First-principles data

Task: estimate the r2SCAN+U result for K₃CaPu₂O₆ (C2/m, #12).
Answer: n(O 2p) per atom summed over filled states 5.0 and barycentre of the filled part of the O 2p band referenced to the Fermi energy -3.96 eV

Q: What does r2SCAN with HSE06 band edges give for the TaNi₂/ZnO(0001̄) interface (remark: this method failed its lab check)?
A: The n-type Schottky barrier is 0.30 eV and the p-type Schottky barrier is 2.20 eV.

Task: estimate the r2SCAN+rVV10 result for PtWCl6 (C2/m).
Answer: calculated density 5.06 g/cm^3, signed distance to the hull of all other phases (positive above) 83 meV per atom and cohesive energy (E_coh) 3.69 eV per atom

Task: estimate the DFT (r2SCAN) result for Ba2Sr2PdAu2 (C2/m).
Answer: Fermi-level density of states 0.60 per eV per atom

Task: estimate the hybrid DFT (HSE06) result for the (101̄0) surface of Cd₆S₂Se₃Te (P31m, #157) (19.3 Å film).
Answer: calculated Eg 2.05 eV

Q: What does DFT (r2SCAN) give for Li₂BaGeSeS₃ (Cm, #8)?
A: The conduction-band effective mass along a is 0.39 m_0, the electron effective mass along the b axis is 0.49 m_0 and the electron effective mass perpendicular to the ab plane is 0.50 m_0.

Experimentally, Cu2ZnGeS4 (Pmn21) has a smallest direct gap of 2.38 eV (300 K, electrolyte electroreflectance).
Task: estimate the hybrid DFT (HSE06) result for wurtzite-stannite Cu₂ZnGeS₄.
Answer: calculated Eg^dir 1.844 eV

Q: What does r2SCAN+rVV10 give for non-crystalline 61HfO₂-39SiO₂ (mol%) (remark: a learned potential made the glass)?
A: The mass density (ρ) is 6.66 g/cm^3.

Task: estimate the hybrid DFT (HSE06) result for Fd-3m Si(110) on F-43m CuCl(110) (remark: this method missed its lab check).
Answer: valence band offset (Si relative to CuCl) 0.66 eV and conduction band offset (Si relative to CuCl) -0.57 eV

Q: What does DFT (r2SCAN) give for MgMn₂Ni₉ (P4/mmm, #123)?
A: The lowest formation energy of an AB + BA antisite defect pair is -0.03 eV.

Task: estimate the B3LYP result for Ag₂CdSiTeS₃ (Cm, #8).
Answer: calculated Eg 1.71 eV

Task: estimate the PBE0 result for interstitial H next to interstitial O in α-quartz SiO2 (P3221) (remark: H_i–O_i(-3) may not be converged; at or just beyond a band edge in HSE06).
Answer: (3-/-) CTL above the VBM 8.21 eV and (3-/-) CTL below the CBM 0.34 eV

Q: What does PBEsol + SOC give for CaAu₂ (Imma, #74)?
A: The intrinsic resistivity at 300 K is 12.0 μΩ-cm.

Task: estimate the PBEsol+DMFT result for NbRuCoAl₉ (R3, #146).
Answer: largest paramagnetic-state d-shell local moment at long times 0.755 Bohr magnetons, maximum equal-time d-shell moment 1.752 Bohr magnetons and quasiparticle mass renormalization 1.798

Q: What does DFT (r2SCAN) give for Ca₂RhIn₈ (P4/mmm, #123)?
A: The second-order elastic constant C11 is 100 GPa, the second-order elastic constant C12 is 30.0 GPa, the second-order elastic constant C13 is 36.0 GPa, the second-order elastic constant C33 is 87.5 GPa, the second-order elastic constant C44 is 34.9 GPa and the second-order elastic constant C66 is 29.8 GPa.

Q: What does DFT (r2SCAN) give for Ti3Rh2Pt (Cmmm)?
A: The compression modulus is 206 GPa.

Task: estimate the DFT (r2SCAN) result for the (21-31) surface of Hf3O (R-3c).
Answer: surface energy σ 2.18 J/m2

Task: estimate the r2SCAN+U+rVV10 result for Cu₃(SeO₃)₂I₂ (C2/m, #12).
Answer: magnetic moment 0.00 μB/atom

Task: estimate the r2SCAN+rVV10 result for Ag₃NbBr₂Cl₆ (C2/m, #12).
Answer: conduction-band density-of-states effective mass 5.8 m_0, effective density of states for electrons at T = 300 K 3.5e+20 cm^-3, energy separation to the next conduction band 0.00 eV, hole effective mass 1.0 m_0, hole density-of-states effective mass 2.6 m_0 and effective density of states in the valence band at 300 K 1e+20 cm^-3

Task: estimate the DFT-PBEsol result for the (110) surface of TiTaNbRu₃ (P4mm, #99) (6.5 Å film).
Answer: surface energy σ 2.63 J/m2

Task: estimate the hybrid DFT (HSE06) result for the oxygen-fluorine pair (O(N)–F(N)) in wurtzite GaN.
Answer: (+/3+) CTL above the VBM 2.04 eV and (+/3+) CTL below the CBM 1.16 eV

Task: estimate the hybrid DFT (HSE06) result for Zr₄Ni₂H₉ (P1̄, #2).
Answer: calculated Eg 0.00 eV

Task: estimate the r2SCAN+rVV10 result for Ca₂YbAsCl₃ (P4/mmm, #123).
Answer: heat of formation -2.32 eV per atom

Q: What does DFT (r2SCAN) give for CaGeSi (R3̄m, #166)?
A: The reflectivity for light of wavelength 450 nm is 49 %, the reflectivity for light of wavelength 550 nm is 43 %, the reflectivity for light of wavelength 633 nm is 45 % and the reflectivity for light of wavelength 650 nm is 45 %.